Simulation summary

HSE06 hybrid DFT predicts that C<sub>17</sub>H<sub>18</sub>N<sub>4</sub>S (P-1) has a calculated minimum direct band gap of 3.27 eV and a calculated E<sub>g</sub> (with SOC) of 3.22 eV.
r2SCAN meta-GGA predicts that the magnesium manganese selenide MgMn<sub>2</sub>Se<sub>3</sub> (Immm) has an electron DOS effective mass of 1.1 m_0, an effective DOS N<sub>c</sub> (T = 300 K) of 2.9e+19 per cm³, a splitting between the lowest CB and the next like-spin CB of 0.26 eV, an effective mass (holes) of 0.59 m_0, a hole density-of-states effective mass of 1.4 m_0 and a 300 K effective density of valence-band states N<sub>V</sub> of 4.3e+19 per cm³.
r2SCAN+U gives the yttrium iron fluoride YFeF<sub>5</sub> (C2/c) a magnetization M of 0.00 μB per atom.
HSE06 hybrid DFT predicts that the cesium rubidium hydride Cs<sub>2</sub>Rb<sub>3</sub>H<sub>5</sub> (C2/m) has a calculated E<sub>gap</sub> of 3.65 eV.
r2SCAN+rVV10 predicts that amorphous Ge–Si–As–Se (28 at.% Ge, 24 at.% Si, 8 at.% As and 40 at.% Se) (remark: a learned potential made the glass; this method failed its lab check; its conductivities tend to be low) has a thermal conductivity (Allen-Feldman, 600 K) of 0.211 W/m-K.
r2SCAN meta-GGA predicts that the Pd-Au-Bi compound PdAu<sub>2</sub>Bi<sub>2</sub> (C2/m) has a main component V<sub>zz</sub> of the EFG tensor at Pd of -3.30 ×10²¹ V/m², an asymmetry parameter η of the Pd EFG tensor of 0.08, a modulus of the palladium nuclear quadrupole coupling e²Qq/h of 52.6 MHz and a highest Pd NQR frequency of 15.8 MHz.
r2SCAN meta-GGA gives BaTcO<sub>4</sub>Cl (C2/m) an energy above the convex hull of 47 meV/atom, a cohesion energy of 5.13 eV atom⁻¹ and a density ρ of 3.41 g/cm3.
vdW-DF3-opt2 predicts that KOH (P2<sub>1</sub>/c) has a length of lattice vector a of 5.571 Å, a b-axis length of 3.936 Å, a lattice parameter c of 7.838 Å and an interaxial angle β of 110.92 degrees. Experiment gives it a = 5.947 Å (77 K, neutron powder diffraction, on the paper's own axes).
r2SCAN meta-GGA gives Hf2Zr2Pd (C2/m) a 46 component of the elastic stiffness tensor in Voigt notation of -4.1 GPa.
r2SCAN meta-GGA gives CuInAl4S8 (R3m) (remark: signs depend on the cell's orientation) a r<sub>22</sub> of 0.57 pm/V, a r<sub>51</sub> of -0.50 pm/V, a r<sub>33</sub> of 0.25 pm/V and a r<sub>13</sub> of -0.20 pm/V.
r2SCAN+U gives InVMo2O8 (P-3m1) a Curie–Weiss θ of -9.9 K.
r2SCAN meta-GGA gives ZrTa2C2 (C2/c) a bulk elastic modulus of 228 GPa.
HSE06 hybrid DFT gives Cu<sub>2</sub>ZnBSe<sub>3</sub>Br (Pmn2<sub>1</sub>) a volume of 20.8 Å³/atom.
r2SCAN meta-GGA gives a random alloy of Sc0.938In0.062N (Fm-3m) a volume of 11.4 Å³/atom.
DFT (PBEsol) gives the aluminum manganese nickel carbide AlMnNi<sub>2</sub>C (P4/mmm) a bulk elastic modulus of 235 GPa.
r2SCAN meta-GGA gives Sr2Cu3Si2 (C2/m) a bare Drude plasma energy of 3.89 eV, a minimum unscreened ħω_p over polarizations of 2.85 eV, a lowest bulk plasmon energy of 12.98 eV, a localised surface plasmon Q factor (−ε<sub>1</sub>/ε<sub>2</sub>) for 633 nm light of 0.12, a solar absorptivity of the opaque material of 48 % and a luminous transmittance T<sub>lum</sub> for a 10 nm thin film of 35 %.